Calculated properties

DFT-r2SCAN run on Sc3PN (Cmcm), (1 3 0) surface plane finished: work function Φ = 3.2 eV
DFT-HSE06 run on Hg3MgS4 (P-43m) finished: high-frequency relative permittivity = 6.34, refractive index (RI) = 2.52, birefringence = 0.000, sub-bandgap reflectance = 0.186, electronic polarizability αe = 30.3 Å³ per formula unit
DFT-r2SCAN run on Mo7W5 (P2/m) finished: C_abs/V of a small sphere in water (400–700 nm) = 9.4 μm²/μm³, C_abs/V of a small sphere in water (700–1350 nm) = 5.0 μm²/μm³
DFT-r2SCAN run on 6H-AlCaSi finished: elastic stiffness constant C11 = 154 GPa, elastic stiffness constant C12 = 61.6 GPa, elastic stiffness constant C13 = 21.0 GPa, elastic stiffness constant C33 = 74.6 GPa, elastic stiffness constant C44 = 40.7 GPa
r²SCAN with HSE06 band edges run on double perovskite PtMgLa2O6, O(i) defect (remark: further charges may be stable) finished: charge-state transition level (2-/0) referenced to the VBM = 2.19 eV, charge-state transition level (2-/0) under the CBM = 1.71 eV
DFT-r2SCAN run on Au7Ag2Ge2 (Immm) finished: electric field gradient (EFG) Vzz at silver nuclei = -2.45 ×10²¹ V/m², asymmetry parameter of the electric field gradient at Ag = 0.48, electric field gradient (EFG) Vzz at germanium nuclei = 2.58 ×10²¹ V/m², Ge quadrupolar coupling constant CQ (absolute value) = 12.2 MHz, highest Ge NQR frequency = 2.02 MHz
HSE06 + SOC run on Ta2MgS4 (Imm2) finished: undoped electrical conductivity over relaxation time along the c axis at 300 K = 0.00013 ×10¹⁸ per Ω m s, undoped electrical conductivity over relaxation time along the c axis at 600 K = 0.042 ×10¹⁸ per Ω m s, undoped electrical conductivity over relaxation time along the c axis at 900 K = 0.40 ×10¹⁸ per Ω m s
DFT-r2SCAN run on RhTh2B10 (Pbam) finished: perceptual lightness L* = 67, CIELAB red-green coordinate a* = 6, CIELAB b* (+ yellow, − blue) = 2, chroma C* = 7
r²SCAN+rVV10 run on SnTe2Se (Cmcm) finished: electric field gradient (EFG) Vzz at tin nuclei = -2.10 ×10²¹ V/m², asymmetry parameter of the electric field gradient at Sn = 0.04, electric field gradient (EFG) Vzz at selenium nuclei = -10.8 ×10²¹ V/m², asymmetry parameter of the electric field gradient at Se = 0.28
DFT-r2SCAN run on Ni5YGe2 (Immm) finished: C_abs/V of a small sphere in water (400–700 nm) = 22 μm²/μm³, C_abs/V of a small sphere in water (700–1350 nm) = 4.3 μm²/μm³
DFT-r2SCAN run on Sn5Pd2Ba (Immm) finished: perceptual lightness L* = 85, CIELAB red-green coordinate a* = 0.00, CIELAB b* (+ yellow, − blue) = 5, chroma C* = 5
DFT-r2SCAN run on Ag3GeF7 (Cm) finished: elastic stiffness constant C44 = 7.5 GPa, elastic stiffness constant C55 = 17.3 GPa, elastic stiffness constant C66 = 12.9 GPa, elastic stiffness constant C15 = 8.5 GPa, elastic stiffness constant C25 = -9.2 GPa, elastic stiffness constant C35 = -7.9 GPa
DFT-r2SCAN run on AlTi4AsN2 (P-6m2) finished: lattice parameter along the a axis = 3.083 Å, c lattice constant = 12.63 Å, ρ_calc = 5.133 g/cm3, avg. NN distance rNN = 2.253 Å
DFT-r2SCAN run on Sr3NiAg (C2/m) finished: electronic DOS at the Fermi energy = 0.73 per eV per atom
r²SCAN+rVV10 run on Si2CN4(100) [Aea2] on aluminum antimonide (110) [F-43m] finished: work of separation = 0.939 J/m², shortest nearest-neighbour distance across the interface = 1.88 Å, interfacial dipole shift = 0.589 eV
HSE06+BSE run on LaFBr2 (R3m), on the lattice of LaFI2 (remark: doubtful) finished: ground-state direct-exciton binding energy = 1.476 eV, excitation energy of the lowest-lying bright excitonic state = 3.996 eV, RI at 589 nm (incl. excitons) = 1.911
isotropic Eliashberg theory in r²SCAN run on rock-salt vanadium(IV) carbide (Fm-3m), spin-orbit: if heavy finished: r2SCAN-based isotropic Migdal–Eliashberg critical temperature corrected for spin-orbit interaction where applicable = 18.1 K
r²SCAN+rVV10 run on Al2InAs3 (Cc), (0 1 0) surface plane, outermost layer InAlAs2, subsurface As, from the bulk band edges finished: surface electron affinity (EA) = 3.7 eV
r²SCAN+U run on CsCeC2O6 (C2/c) finished: theoretical smallest valence-to-conduction band separation at the same k-point = 2.08 eV
r²SCAN+rVV10 run on 2H-molybdenum(IV) selenide finished: area-normalized exfoliation energy = 23.1 meV/Å², non-dispersion part of the exfoliation energy = 4.06 meV/Å²
r²SCAN+rVV10 run on Y6Si2SbSe3 (C2/m) finished: Re εr at 633 nm wavelength = 5.5, imaginary permittivity ε″ at 633 nm = 10
DFT-HSE06 run on Ti3Hf3GeSi2 (P-62m), (10-10) surface plane, 6.0 Å film finished: work function Φ = 4.0 eV
DFT-r2SCAN run on Ir2Sr3O9 (R-3c) finished: bulk modulus K = 91 GPa
DFT-r2SCAN run on VCu4ZnAl2 (P4/mmm) finished: plasma frequency = 3.37 eV, Fermi velocity vF (rms) = 4.50 ×10⁵ m/s, electrical resistivity times electron MFP = 21.0 ×10⁻¹⁶ Ω m², minimum plasma energy ħω_p = 2.05 eV, ωp,max = 3.87 eV, ρλ product along the best axis = 16.5 ×10⁻¹⁶ Ω m²
DFT-r2SCAN run on CaSi2B2O8 (P-1) finished: K/μ = 1.34, longitudinal sound velocity = 9.45 km/s, transverse speed of sound = 5.78 km/s, average sound velocity = 6.38 km/s, Debye temperature TD = 937 K, κph,min = 2.8 W m-1 K-1; vs lab value: CaSi2B2O8 (Pnma): mean speed of sound 5.307 km/s (measured elastic constants), Debye temperature 723 K (single crystal, from elastic constants, mean sound speed from measured single-crystal elastic constants)
DFT-r2SCAN run on AlGaZr2Mg2 (P-6m2) finished: average imaginary part of the interband relative permittivity (800–2500 nm) = 29
r²SCAN+rVV10+SOC run on Zr3Si4C7 (R3m) finished: harmonic average of the effective mass of holes over crystal directions = 1.618 m₀
PET-OMAD-S (machine-learned potential) run on PdZrSc2 (P4/mmm) finished: lowest Γ-point phonon frequency excluding acoustic modes (imaginary reported as negative) = 110.6 cm-1
r²SCAN+U shifted to the HSE06 gap run on Na2InCrF8 (Cmmm) finished: refractive index along the a axis at 589 nm = 1.47, index of refraction for b-polarized light (589 nm) = 1.42, real part of the refractive index for E ∥ c at 589 nm = 1.47
DFT-r2SCAN run on AgCu3Sc4 (Im-3m) finished: atomic volume = 18 Å^3/atom
DFT (LDA) run on WMoNbSSe5 (Cm) finished: average DOS within approximately ±0.4 eV of the Fermi level = 0.383 states/eV per atom
DFT-r2SCAN run on Cu2CdGeS4 (copper cadmium germanium sulfide) (I-42m) finished: average on-site force constant of Cu = 60 N/m, average on-site force constant of Cd = 92 N/m, average on-site force constant of Ge = 231 N/m, average on-site force constant of S = 150 N/m